{"compound": "AgLi3", "space_group": "Pm-3m", "method": "PET-OMAD-S (machine-learned potential)", "mean linear thermal expansion coefficient at 300 K [10⁻⁶/K]": 38.65, "mean Grüneisen parameter at 300 K": 1.280, "heat capacity at constant pressure at 300 K [J/(mol K)]": 92.84, "entropy at 298.15 K [J/(mol K)]": 117.44}
{"compound": "zinc-blende GaAs", "space_group": "F-43m", "method": "PBEsol", "mean linear thermal expansion coefficient at 300 K [10⁻⁶/K]": 6.112, "mean Grüneisen parameter at 300 K": 0.747, "heat capacity at constant pressure at 300 K [J/(mol K)]": 46.70, "entropy at 298.15 K [J/(mol K)]": 66.24, "observed": "linear thermal expansion coefficient = 5.8 10⁻⁶/K (300 K), Grüneisen parameter = 0.72 (298 K), heat capacity = 50.6 J/(mol K) (zincblende, 300 K), standard entropy = 15.34 cal/(mol K) (single crystal, 298 K)"}
{"compound": "magnesium antimonide (Mg3Sb2)", "space_group": "C2/m", "method": "PBEsol", "mean linear thermal expansion coefficient at 300 K [10⁻⁶/K]": 16.93, "mean Grüneisen parameter at 300 K": 1.511, "heat capacity at constant pressure at 300 K [J/(mol K)]": 121.05, "entropy at 298.15 K [J/(mol K)]": 189.20, "observed": "Mg3Sb2 (P-3m1): linear thermal expansion coefficient = 22.3 10⁻⁶/K (polycrystal, 300 to 773 K, dilatometry), heat capacity = 120 J/(mol K) (290 to 373 K); Mg3Sb2 (α, P-3m1): standard entropy = 31.15 cal/(mol K) (298 K)"}
{"compound": "Nb2TiB6", "space_group": "R-3m", "method": "PET-OMAD-S (machine-learned potential)", "mean linear thermal expansion coefficient at 300 K [10⁻⁶/K]": 6.965, "mean Grüneisen parameter at 300 K": 1.638, "heat capacity at constant pressure at 300 K [J/(mol K)]": 145.17, "entropy at 298.15 K [J/(mol K)]": 106.74}
{"compound": "body-centered cubic tungsten (W)", "method": "PBEsol", "mean linear thermal expansion coefficient at 300 K [10⁻⁶/K]": 4.404, "mean Grüneisen parameter at 300 K": 1.701, "heat capacity at constant pressure at 300 K [J/(mol K)]": 24.18, "entropy at 298.15 K [J/(mol K)]": 32.95, "observed": "linear thermal expansion coefficient = 4.5 10⁻⁶/K (bcc, wire), Grüneisen parameter = 1.62 (derived from expansion, compressibility and heat capacity), heat capacity = 23.9 J/(mol K) (bcc, 273 K), standard entropy = 32.64 J/(mol K) (bcc, 298.15 K)"}
{"compound": "SnMg8Si3", "space_group": "Pm-3m", "method": "PET-OMAD-S (machine-learned potential)", "mean linear thermal expansion coefficient at 300 K [10⁻⁶/K]": 15.76, "mean Grüneisen parameter at 300 K": 1.383, "heat capacity at constant pressure at 300 K [J/(mol K)]": 279.8, "entropy at 298.15 K [J/(mol K)]": 339.1}
{"compound": "zinc-blende ZnS", "space_group": "F-43m", "method": "PET-OMAD-S (machine-learned potential)", "mean linear thermal expansion coefficient at 300 K [10⁻⁶/K]": 6.306, "mean Grüneisen parameter at 300 K": 0.738, "heat capacity at constant pressure at 300 K [J/(mol K)]": 45.22, "entropy at 298.15 K [J/(mol K)]": 58.84, "observed": "linear thermal expansion coefficient = 6.36 10⁻⁶/K (zincblende, 300 K), Grüneisen parameter = -0.14 (zincblende, low-temperature limit, from thermal expansion), heat capacity = 11 cal/(mol K) (sphalerite, 298 K), standard entropy = 57.7 J/(mol K) (298 K, more stable of two crystalline forms)"}
{"compound": "body-centered cubic niobium (Nb)", "method": "PBEsol", "mean linear thermal expansion coefficient at 300 K [10⁻⁶/K]": 7.152, "mean Grüneisen parameter at 300 K": 1.665, "heat capacity at constant pressure at 300 K [J/(mol K)]": 25.06, "entropy at 298.15 K [J/(mol K)]": 35.57, "observed": "linear thermal expansion coefficient = 7.2 10⁻⁶/K (bcc, 273 to 373 K), Grüneisen parameter = 1.68, heat capacity = 25.3 J/(mol K) (293 K), standard entropy = 36.55 J/(mol K) (A2 (bcc), 298 K)"}
{"compound": "VTa", "space_group": "Pm-3m", "method": "PBEsol", "mean linear thermal expansion coefficient at 300 K [10⁻⁶/K]": 7.287, "mean Grüneisen parameter at 300 K": 1.647, "heat capacity at constant pressure at 300 K [J/(mol K)]": 50.16, "entropy at 298.15 K [J/(mol K)]": 71.38}
{"compound": "ScGa3N4", "space_group": "Cm", "method": "PBEsol", "mean linear thermal expansion coefficient at 300 K [10⁻⁶/K]": 3.654, "mean Grüneisen parameter at 300 K": 0.753, "heat capacity at constant pressure at 300 K [J/(mol K)]": 145.84, "entropy at 298.15 K [J/(mol K)]": 137.28}
{"compound": "scheelite-type strontium tungstate (SrWO4)", "method": "PET-OMAD-S (machine-learned potential)", "mean linear thermal expansion coefficient at 300 K [10⁻⁶/K]": 11.63, "mean Grüneisen parameter at 300 K": 1.082, "heat capacity at constant pressure at 300 K [J/(mol K)]": 117.00, "entropy at 298.15 K [J/(mol K)]": 144.00, "observed": "linear thermal expansion coefficient = 5.86 10⁻⁶/K (scheelite, in the basal plane, 303 K, X-ray powder diffraction), heat capacity = 31.413 cal/(mol K) (298 K), standard entropy = 138 J/(mol K) (tetragonal)"}
{"compound": "HgCdS2", "space_group": "Cm", "method": "PBEsol", "mean linear thermal expansion coefficient at 300 K [10⁻⁶/K]": 2.329, "mean Grüneisen parameter at 300 K": 0.276, "heat capacity at constant pressure at 300 K [J/(mol K)]": 93.32, "entropy at 298.15 K [J/(mol K)]": 160.72}